Values from experiment

- ZrAlNi2 (Fm-3m, 16 atoms per cell): volume of the unit cell (measured) 229.2 Å³
- K2Ta2O3F6 (Pnma, 52 atoms per cell, diffraction): volume of the unit cell (measured) 826.6 Å³
- Cs2MnBr4 (Pnma, 28 atoms per cell, diffraction): volume of the unit cell (measured) 1072 Å³
- CsW3Br3Cl4 (P31c, 44 atoms per cell, diffraction): volume of the unit cell (measured) 1295 Å³